formula	space group	case	functional	result	experiment
α-quartz GeO2	P3121	Hf on Ge's site next to a vacancy of Ge	PBE0	ε(0/−1) − Ev 3.39 eV	-
NiFe3Sn2P6O24	R3, rhombohedral	-	r2SCAN+U	magnitude of the spin contribution to the nickel magnetic moment in the presence of SOC 1.72 μ_B; net spin magnetisation including spin-orbit coupling 2.00 μB per formula unit	-
Lu2Si2O7	Fd-3m, cubic	-	HSE06	computed Eg^dir 7.203 eV	Lu2Si2O7 (C2/m): optical gap = 7.15 eV (10 K, exciton peak in synchrotron VUV luminescence excitation)
Al2MoW	Pmmm, orthorhombic	-	LDA	cell volume per atom 15 A^3/atom	-